r2SCAN run on zircon-type thorium silicate finished: Vzz at the O nucleus = 4.87 ×10²¹ V/m², O-site field-gradient asymmetry parameter = 0.16, unsigned quadrupole coupling constant (QCC) of O = 3.01 MHz, highest zero-field quadrupole resonance frequency of the O nuclei = 0.900 MHz
r2SCAN run on Ag5In2O6 [P-31m] finished: real dielectric function ε1(633 nm) = 5.7, imaginary dielectric function ε2(633 nm) = 2.3
r²SCAN+rVV10 run on C16H10N4O8Zn2 [P2_1/c] finished: E_f = -0.49 eV/atom
r2SCAN run on CoIrZr [Imma] finished: V/N = 15.1 Å3/atom
r2SCAN run on La2O5Zr [Pnma] finished: ratio of bulk to shear moduli (K/G) = 2.32, speed of sound (longitudinal) = 6.17 km s⁻¹, transverse wave speed cT = 3.23 km s⁻¹, Debye velocity = 3.61 km s⁻¹, Debye temp. = 430 K, amorphous limit of the lattice thermal conductivity = 1.1 W/(m K)
PBEsol run on ordered Mg0.5Cd0.5S [Pc] finished: E_f = -0.98 eV/atom
PBEsol run on Hf2TaW6 [C2/m] finished: Debye temperature from elastic wave velocities = 285.7 K
r2SCAN run on Ag3Ba4Te [Pm] finished: stiffness coefficient c44 = 14.1 GPa, stiffness coefficient c55 = 8.4 GPa, stiffness coefficient c66 = 13.5 GPa, stiffness coefficient c15 = -3.4 GPa, stiffness coefficient c25 = 2.3 GPa, stiffness coefficient c35 = 4.0 GPa
r2SCAN run on ordered HfI1.5Br1.5 [P-62m] finished: V/N = 38.4 Å3/atom
PBEsol run on Cd8O5SeTe2 [Pmm2] finished: N(E) within ~0.4 eV of EF = 0.121 states/eV per atom
r²SCAN shifted to the HSE06 gap run on Gd2N4Np [Pbam] finished: refractive index n (λ → ∞) = 2.75, ε∞ = 7.59, n(589 nm) = 2.93, long-wavelength birefringence = 0.054, 589 nm birefringence = 0.047, direct optical absorption onset E_onset at 1 μm⁻¹ = 3.01 eV
HSE06 run on Pt4RuTa [F-43m], on the lattice of TaRuNi4 finished: lowest optical phonon frequency at Γ (imaginary shown as negative) = -117.5 cm^-1
r2SCAN run on AuTi2Zr [P4_2/mmc] finished: D(EF) = 0.84 per eV per atom
r²SCAN+rVV10 with HSE06 band edges run on GeSc2Se4 [Fd-3m], Se_i defect (remark: further charges may be stable) finished: (0/2-) transition level above the valence band = 0.52 eV, (0/2-) transition level below the conduction band = 0.72 eV
r2SCAN run on glassy 72.6SiO2·27.4Al2O3 (remark: a learned potential made the glass) finished: calculated Eg including tail states = 4.668 eV
MS2 run on alpha-ferric oxide finished: bulk modulus B = 252 GPa [experiment: bulk modulus 202.7 GPa (corundum type (alpha), ceramic, ultrasonic)]